Computed values

Free carriers (electrons) in AlBiO3 in Pmc21 was studied in HSE06 with spin–orbit coupling, where its Seebeck coefficient α for a doping density of 1e+18/cm³ at 600 K equals -528 μV/K, its Seebeck coefficient α for a doping density of 1e+19/cm³ at 600 K equals -331 μV/K, its Seebeck coefficient α for a doping density of 1e+20/cm³ at 600 K equals -150 μV/K and its Seebeck coefficient α for a doping density of 1e+21/cm³ at 600 K equals -42 μV/K.

C6H8N6O4 in P-1 was studied in r2SCAN+rVV10, where its valence-band separation Ev1 − Ev2 equals 0.00 eV.

Within DFT-r2SCAN, Al2BaH8 in R-3m is found to have a calculated VBM–CBM gap of 4.27 eV.

Ba2AlGe2 in Ibam was studied in DFT-r2SCAN, where its free-carrier plasma energy without interband screening equals 2.72 eV, its lowest principal unscreened plasma frequency equals 1.39 eV, its lowest volume plasmon energy Ep equals 9.31 eV, its total solar absorptance of an opaque surface equals 60 %, its luminous transmittance of a 10 nm thick film equals 38 % and its width of the hyperbolic region equals 0.19 eV.

Within DFT-r2SCAN, Ga5Ir2Sc5 in Immm is found to have an enthalpy of formation of -0.81 eV atom⁻¹.

Within r2SCANh, phosphorus incorporated on the magnesium sublattice (P_Mg) in ilmenite-type GeMgO3 in R-3 (1 in 8) is found to have a calculated largest Eg near the Fermi energy of 1.975 eV, a calculated energy gap between occupied and unoccupied states of 1.415 eV, a net spin magnetisation per cell of 1 μ_B and a maximum site-projected spin moment of 0.379 μ_B. In experiments on undoped GeMgO3 (Pbca), the optical gap is 5.68 eV (polycrystal, 295 K, diffuse reflectance).

NiTe in R-3m was studied in r2SCAN+rVV10, where its colour parameter L* equals 82, its a* value equals 3, its colour coordinate b* equals 17 and its metric chroma C*ab equals 17.

C2SiTi3 MAX phase was studied in MS2, where its incompressibility equals 197 GPa. When it is measured, the bulk modulus is 190 GPa.